CoB (Cmcm) | GGA-PBEsol | lowest zone-centre optic mode frequency (negative when imaginary): 204.9 cm^-1 | direction-averaged CLTE at 300 K: 6.835 10⁻⁶/K | macroscopic Grüneisen parameter at 300 K: 1.662 | Cp at 300 K: 36.60 J/(mol K) | entropy (298.15 K): 30.96 J/(mol K); vs measured: CoB (B27, Pnma): heat capacity = 34.6 J/(mol K) (298 K), standard entropy = 30.5 J/(mol K) (298 K)
Ag1 Ga1 Mg2 Se4 (I-42m) | PET-OMAD-S (machine-learned potential) | lowest zone-centre optic mode frequency (negative when imaginary): 45.43 cm^-1 | direction-averaged CLTE at 300 K: 6.189 10⁻⁶/K | macroscopic Grüneisen parameter at 300 K: 0.610 | Cp at 300 K: 188.00 J/(mol K) | entropy (298.15 K): 298.48 J/(mol K)
Ca1 Ga1 N1 (P4/nmm) | PET-OMAD-S (machine-learned potential) | lowest zone-centre optic mode frequency (negative when imaginary): 91.35 cm^-1 | direction-averaged CLTE at 300 K: 16.96 10⁻⁶/K | basal-plane linear expansion coefficient α⊥ at 300 K: -0.003 10⁻⁶/K | αc at 300 K: 50.88 10⁻⁶/K | macroscopic Grüneisen parameter at 300 K: 1.835 | Cp at 300 K: 66.33 J/(mol K)
Cu1 La1 Mg1 P2 (P3m1) | PET-OMAD-S (machine-learned potential) | lowest zone-centre optic mode frequency (negative when imaginary): 96.88 cm^-1 | direction-averaged CLTE at 300 K: 16.93 10⁻⁶/K | basal-plane linear expansion coefficient α⊥ at 300 K: 11.16 10⁻⁶/K | αc at 300 K: 28.46 10⁻⁶/K | macroscopic Grüneisen parameter at 300 K: 2.067 | Cp at 300 K: 118.40 J/(mol K)
hcp Ag (P63/mmc) | PET-OMAD-S (machine-learned potential) | lowest zone-centre optic mode frequency (negative when imaginary): 75.72 cm^-1 | direction-averaged CLTE at 300 K: 12.45 10⁻⁶/K | basal-plane linear expansion coefficient α⊥ at 300 K: 42.14 10⁻⁶/K | αc at 300 K: -46.94 10⁻⁶/K | macroscopic Grüneisen parameter at 300 K: 1.768 | Cp at 300 K: 24.77 J/(mol K); vs measured: Ag (Fm-3m): linear thermal expansion coefficient = 19 10⁻⁶/K (>99% pure), heat capacity = 25.2 J/(mol K) (293 K, purest); Ag (cubic, Fm-3m): linear thermal expansion coefficient = 20 10⁻⁶/K (298 K); Ag (fcc, Fm-3m): linear thermal expansion coefficient = 18.9 10⁻⁶/K (298 K), Grüneisen parameter = 2.4 (298 K, from expansion, compressibility and heat capacity)
Mo1 Ni3 (Pm-3n) | r²SCAN | lowest zone-centre optic mode frequency (negative when imaginary): 105.9 cm^-1 | direction-averaged CLTE at 300 K: 9.579 10⁻⁶/K | macroscopic Grüneisen parameter at 300 K: 2.200 | Cp at 300 K: 93.96 J/(mol K) | entropy (298.15 K): 125.36 J/(mol K)
Mg3La (Fm-3m) | PET-OMAD-S (machine-learned potential) | lowest zone-centre optic mode frequency (negative when imaginary): 147.9 cm^-1 | direction-averaged CLTE at 300 K: 20.23 10⁻⁶/K | macroscopic Grüneisen parameter at 300 K: 1.380 | Cp at 300 K: 97.60 J/(mol K) | entropy (298.15 K): 147.44 J/(mol K)
Ru | PET-OMAD-S (machine-learned potential) | lowest zone-centre optic mode frequency (negative when imaginary): 207.0 cm^-1 | direction-averaged CLTE at 300 K: 5.768 10⁻⁶/K | basal-plane linear expansion coefficient α⊥ at 300 K: 3.927 10⁻⁶/K | αc at 300 K: 9.448 10⁻⁶/K | macroscopic Grüneisen parameter at 300 K: 1.966 | Cp at 300 K: 23.18 J/(mol K); vs measured: linear thermal expansion coefficient = 6.4 10⁻⁶/K (polycrystal, 298 K, CRC Handbook value), linear thermal expansion coefficient = 6.7 10⁻⁶/K (hcp, in the basal plane, 300 K), linear thermal expansion coefficient = 8.7 10⁻⁶/K (along c, 300 K), heat capacity = 25 J/(mol K) (hcp, 293 K)
chalcopyrite MgSiSb2 | GGA-PBEsol | lowest zone-centre optic mode frequency (negative when imaginary): 42.89 cm^-1 | direction-averaged CLTE at 300 K: 2.402 10⁻⁶/K | macroscopic Grüneisen parameter at 300 K: 0.265 | Cp at 300 K: 91.80 J/(mol K) | entropy (298.15 K): 142.76 J/(mol K)
CGeSi4 (Imm2) | PET-OMAD-S (machine-learned potential) | lowest zone-centre optic mode frequency (negative when imaginary): 110.1 cm^-1 | direction-averaged CLTE at 300 K: 3.022 10⁻⁶/K | macroscopic Grüneisen parameter at 300 K: 0.508 | Cp at 300 K: 116.82 J/(mol K) | entropy (298.15 K): 118.08 J/(mol K)
TiPtSi (P63mc) | r²SCAN | lowest zone-centre optic mode frequency (negative when imaginary): 92.59 cm^-1 | direction-averaged CLTE at 300 K: 7.405 10⁻⁶/K | macroscopic Grüneisen parameter at 300 K: 1.534 | Cp at 300 K: 68.46 J/(mol K) | entropy (298.15 K): 85.92 J/(mol K)
Ca1 Te2 (I4/mcm) | r²SCAN | lowest zone-centre optic mode frequency (negative when imaginary): 48.35 cm^-1 | Cp at 300 K: 75.00 J/(mol K) | entropy (298.15 K): 131.70 J/(mol K)
TiAgAl2 (P-6m2) | PET-OMAD-S (machine-learned potential) | lowest zone-centre optic mode frequency (negative when imaginary): 106.6 cm^-1 | direction-averaged CLTE at 300 K: 23.50 10⁻⁶/K | basal-plane linear expansion coefficient α⊥ at 300 K: -7.219 10⁻⁶/K | αc at 300 K: 84.93 10⁻⁶/K | macroscopic Grüneisen parameter at 300 K: 2.630 | Cp at 300 K: 97.32 J/(mol K)
Al1 Bi1 In1 P1 (P2221) | GGA-PBEsol | lowest zone-centre optic mode frequency (negative when imaginary): 33.74 cm^-1 | direction-averaged CLTE at 300 K: 3.833 10⁻⁶/K | macroscopic Grüneisen parameter at 300 K: 0.448 | Cp at 300 K: 92.20 J/(mol K) | entropy (298.15 K): 146.60 J/(mol K)
Al2 O1 Y6 (Fm-3m) | GGA-PBEsol | lowest zone-centre optic mode frequency (negative when imaginary): 50.35 cm^-1 | direction-averaged CLTE at 300 K: 10.76 10⁻⁶/K | macroscopic Grüneisen parameter at 300 K: 1.283 | Cp at 300 K: 218.97 J/(mol K) | entropy (298.15 K): 316.62 J/(mol K)
Be4 Cd1 Te5 (I-4m2) | PET-OMAD-S (machine-learned potential) | lowest zone-centre optic mode frequency (negative when imaginary): 43.06 cm^-1 | direction-averaged CLTE at 300 K: 6.851 10⁻⁶/K | macroscopic Grüneisen parameter at 300 K: 0.757 | Cp at 300 K: 216.1 J/(mol K) | entropy (298.15 K): 315.9 J/(mol K)
Al2 Ga1 In3 Sb6 (Pmm2) | r²SCAN | lowest zone-centre optic mode frequency (negative when imaginary): 36.37 cm^-1 | direction-averaged CLTE at 300 K: 5.160 10⁻⁶/K | macroscopic Grüneisen parameter at 300 K: 0.624 | Cp at 300 K: 284.6 J/(mol K) | entropy (298.15 K): 470.4 J/(mol K)
Cs2KAlH6 (Fm-3m) | GGA-PBEsol | lowest zone-centre optic mode frequency (negative when imaginary): 67.42 cm^-1 | average high-frequency dielectric constant: 3.653 | direction-averaged CLTE at 300 K: 26.38 10⁻⁶/K | macroscopic Grüneisen parameter at 300 K: 1.292 | Cp at 300 K: 151.5 J/(mol K) | entropy (298.15 K): 201.8 J/(mol K)
C2 Si1 Zr1 (P63mc) | r²SCAN | lowest zone-centre optic mode frequency (negative when imaginary): 48.82 cm^-1 | direction-averaged CLTE at 300 K: 3.154 10⁻⁶/K | basal-plane linear expansion coefficient α⊥ at 300 K: 5.675 10⁻⁶/K | αc at 300 K: -1.888 10⁻⁶/K | macroscopic Grüneisen parameter at 300 K: 0.738 | Cp at 300 K: 68.40 J/(mol K)
Ca1 Cr1 O4 (I41/amd) | GGA-PBEsol | lowest zone-centre optic mode frequency (negative when imaginary): 63.48 cm^-1 | direction-averaged CLTE at 300 K: 8.204 10⁻⁶/K | αc at 300 K: 14.54 10⁻⁶/K | macroscopic Grüneisen parameter at 300 K: 0.836 | Cp at 300 K: 110.82 J/(mol K) | entropy (298.15 K): 121.50 J/(mol K); vs measured: linear thermal expansion coefficient = 20.6 10⁻⁶/K (powder, along c, 298 to 848 K, variable-temperature X-ray diffraction), standard entropy = 134 J/(mol K) (298.15 K)
Al1 Mg1 Sc1 Y1 (F-43m) | GGA-PBEsol | lowest zone-centre optic mode frequency (negative when imaginary): 184.6 cm^-1 | direction-averaged CLTE at 300 K: 12.53 10⁻⁶/K | macroscopic Grüneisen parameter at 300 K: 1.324 | Cp at 300 K: 96.04 J/(mol K) | entropy (298.15 K): 125.76 J/(mol K)
Al1 Ge1 Na1 (F-43m) | GGA-PBEsol | lowest zone-centre optic mode frequency (negative when imaginary): 239.4 cm^-1 | direction-averaged CLTE at 300 K: 17.32 10⁻⁶/K | macroscopic Grüneisen parameter at 300 K: 1.370 | Cp at 300 K: 70.56 J/(mol K) | entropy (298.15 K): 88.77 J/(mol K)
Hf3 In1 (Pm-3n) | r²SCAN | lowest zone-centre optic mode frequency (negative when imaginary): 78.78 cm^-1 | direction-averaged CLTE at 300 K: 9.034 10⁻⁶/K | macroscopic Grüneisen parameter at 300 K: 1.601 | Cp at 300 K: 100.72 J/(mol K) | entropy (298.15 K): 170.12 J/(mol K)
Cr2 Ta1 (Fd-3m) | GGA-PBEsol | lowest zone-centre optic mode frequency (negative when imaginary): 153.7 cm^-1 | direction-averaged CLTE at 300 K: 5.479 10⁻⁶/K | macroscopic Grüneisen parameter at 300 K: 1.490 | Cp at 300 K: 70.92 J/(mol K) | entropy (298.15 K): 86.25 J/(mol K); vs measured: standard entropy = 88.1 J/(mol K) (cubic, 298 K); Cr2 Ta1 (phase not stated): heat capacity = 17.34 cal/(mol K) (298 K)